Within r²SCAN, CsCl (space group P63/mmc) is found to have a minimum optical phonon frequency ω_min at the Γ point (imaginary modes negative) of 41.56 cm^-1.

Al3 Nb1 Ni2 (space group P4/mmm, #123) was studied in PET-OMat-S (machine-learned potential), where its minimum optical phonon frequency ω_min at the Γ point (imaginary modes negative) equals 123.7 cm^-1.

Within HSE06 with spin–orbit coupling, Al0.3125Ga0.6875N/GaN on AlN(0001) (remark: this method failed a lab check: barrier for holes) is found to have a valence band offset E_v(first layer) − E_v(second layer) of -0.272 eV.

Within r2SCAN shifted to the HSE06 gap, Li2 Na1 O4 Tc1 (space group I4̄2m, #121) is found to have a long-wavelength limit of the optical refractive index n_∞ of 1.92, a high-frequency dielectric constant ε_∞ of 3.67, a RI at 589 nm of 1.98, a static electronic birefringence of 0.011, a birefringence Δn at 589 nm of 0.008 and a constringence of 15.

Fe1 Mn3 Ta2 (space group P6₃/mmc, #194) was studied in r²SCAN, where its G equals 113 GPa, its Young's modulus E equals 277 GPa, its Poisson's ratio σ equals 0.22, its mass density equals 11.9 g/cm^3, its B equals 167 GPa and its universal anisotropy equals 0.01.

Bi6 O18 Ru1 Ti3 (space group P1, #1) was studied in r²SCAN, where its mass density equals 8.17 g/cm^3.

Within GFN1-xTB (tight binding), Al2 B1 In3 P6 (space group P3m1, #156) is found to have an average volume per atom of 22.5 Å^3/atom.

Within r2SCAN+rVV10, Au1 O3 Se1 (space group P1̄, #2) is found to have an E_form of -0.50 eV atom⁻¹.

Within GW (G0W0@r2SCAN), Li1 N4 Re1 Sr2 (space group P2₁/m, #11) is found to have a calculated minimum direct band gap of 3.37 eV, a quasiparticle renormalization factor Z at the VBM of 0.75, a Z(CBM) of 0.80, a calculated band-gap energy (incl. SOC) of 3.35 eV and a calculated direct gap E_g,dir with spin-orbit coupling included of 3.37 eV.

Cd4 S1 Se3 (space group Pmn2₁, #31) was studied in r2SCAN+rVV10, where its stiffness coefficient c44 equals 12.5 GPa, its stiffness coefficient c55 equals 12.5 GPa and its stiffness coefficient c66 equals 13.5 GPa.

Co1 Ni1 Sb2 Zr2 (space group I4̄2d, #122) was studied in r²SCAN, where its E_form equals -0.72 eV atom⁻¹.

Ca6 S8 Y1 (space group Fm3̄m, #225) was studied in r²SCAN, where its G equals 27.9 GPa, its Young's modulus E equals 71.1 GPa, its Poisson's ratio σ equals 0.27, its mass density equals 2.65 g/cm^3, its B equals 52.4 GPa and its universal anisotropy equals 0.66.

An antimony-on-cadmium antisite defect (Sb_Cd) in Cd1 Cl1 S2 Sb1 (space group Pnma, #62) was studied in r2SCAN with HSE06 band edges (remark: further charges may be stable), where its 0–0 transition energy for electron capture starting from charge state +3 equals 1.93 eV, its d_FC (electron capture, initial charge state +3) equals 0.49 eV, its average phonon energy ⟨ħω⟩ for electron trapping at a defect of charge +3 equals 33 meV, its lower limit of the Huang-Rhys parameter for electron capture at q = +3 equals 14.5, its classical barrier height E_b for radiationless electron capture at defect charge +3 equals 1.07 eV and its free-to-bound emission peak (radiative electron capture, initial q = +3) equals 1.44 eV.

Within r²SCAN, Co2 Pt2 Rh5 (space group C2/m, #12) is found to have a principal EFG component V_zz at the Co site of 4.26 ×10²¹ V/m², an EFG asymmetry parameter η at the Co site of 0.49, a Co quadrupolar coupling constant C_Q (absolute value) of 43.3 MHz and a highest nuclear quadrupole resonance frequency of cobalt of 9.04 MHz.

Ir (space group R3̄m, #166) was studied in r²SCAN, where its L* value equals 88, its CIELAB a* equals 1, its b* equals 0.00 and its CIELAB chroma C* equals 1.

As3 Bi2 La6 Te1 (space group C2/m, #12) was studied in r2SCAN+rVV10, where its La 5d partial density of states at the Fermi level per eV per La atom equals 0.35, its La 4f partial density of states at the Fermi level per eV per La atom equals 0.044, its Bi 6s partial density of states at the Fermi level per eV per Bi atom equals 0.001, its Bi 6p partial density of states at the Fermi level per eV per Bi atom equals 0.081, its As 4s partial density of states at the Fermi level per eV per As atom equals 0.001 and its As 4p partial density of states at the Fermi level per eV per As atom equals 0.047.

Within r²SCAN, Au1 In1 Zr2 (space group Pmmm, #47) is found to have a net spin moment of 0.00 Bohr magnetons per atom.

RaSrSTe (space group R3m) (on the lattice of BaSrSTe) was studied in r2SCAN+rVV10, where its m_e* equals 0.40 m0.

Within r²SCAN, F1 K1 Nb2 O6 Sr1 (space group Immm, #71) is found to have a unit-cell edge length a of 3.863 Å, a lattice parameter b of 7.688 Å and a lattice parameter c of 22.39 Å. As measured, F1 K1 Nb2 O6 Sr1 (Immm) has a = 3.86, b = 7.693, c = 22.22 Å (298 K, diffraction, on the paper's own axes).

Within LDA, Al2 As1 Bi2 In1 (space group P3m1, #156) is found to have a compression modulus of 49 GPa.

Ca1 Cu1 F6 Rb1 (space group Imma, #74) was studied in r2SCAN shifted to the HSE06 gap, where its index of refraction along a at a wavelength of 589 nm equals 1.60, its real part of the refractive index for E ∥ b at 589 nm equals 1.63 and its c-axis refractive index at 589 nm equals 1.63.

the C2 Ta1 Zr2(101̄) surface (space group C2/c, #15) (outermost layer C2 Ta1 Zr2, subsurface C2 Ta1 Zr2) was studied in r²SCAN, where its mean of the two principal surface stresses (tension positive) equals 2.5 N/m.

Within HSE, Ca3 Co4 P4 (space group I4̄3m, #217) is found to have a calculated band-gap energy of 0.00 eV.

Within r²SCAN, Hf2 Rh3 Ti1 (space group P3̄m1, #164) is found to have a L* value of 65, a CIELAB a* of 7, a b* of -3 and a CIELAB chroma C* of 8.

A magnesium-site vacancy (V_Mg) in alpha-MgAgSb was studied in HSE, where its charge-state transition level (-/0) referenced to the VBM equals 0.00 eV, its charge-state transition level (-/0) under the CBM equals 0.30 eV, its charge-state transition level (2-/-) referenced to the VBM equals 0.01 eV and its charge-state transition level (2-/-) under the CBM equals 0.28 eV.

Within r2SCAN+U+rVV10, Cl6 Co1 K1 Ru1 (space group C2, #5) is found to have a distance between the nearest ruthenium and chlorine atoms of 2.34 Å, a distance between the nearest cobalt and chlorine atoms of 2.42 Å and a distance between the nearest potassium and chlorine atoms of 3.06 Å.

Within MACE-MPA-0 (machine-learned potential), As1 Br2 Cl1 Sr3 (space group P4/mmm, #123) (biaxially strained by -0.5% in the (001) plane) is found to have an average volume per atom of 34.5 Å^3/atom.

Within r²SCAN, the Al6 Fe1(001) surface (space group Cmcm, #63) (outermost layer half a plane of Al, subsurface Al) is found to have a mean of the two principal surface stresses (tension positive) of 2.6 N/m.

Ag1 Ca1 In2 (space group Cmcm, #63) was studied in r²SCAN, where its G equals 31.8 GPa, its Young's modulus E equals 80.0 GPa, its Poisson's ratio σ equals 0.26, its mass density equals 6.51 g/cm^3, its B equals 55.3 GPa and its universal anisotropy equals 0.45.

In2 O5 Sn1 (space group Pnma, #62) was studied in the study of doping limits (r2SCAN, against HSE06's band edges), where its CBM energy minus n-type Fermi-level pinning energy equals -1.07 eV and its E_pin(p-type) − E_VBM equals 2.14 eV.

rock salt GaTe was studied in r²SCAN, where its first moment of the normalized gallium partial phonon density of states equals 95 cm^-1 and its first moment of the normalized tellurium partial phonon density of states equals 88 cm^-1.

ZnHgS2 (space group P3m1) (on the lattice of ZnHgSe2) was studied in HSE, where its minimum optical phonon frequency ω_min at the Γ point (imaginary modes negative) equals 28.80 cm^-1.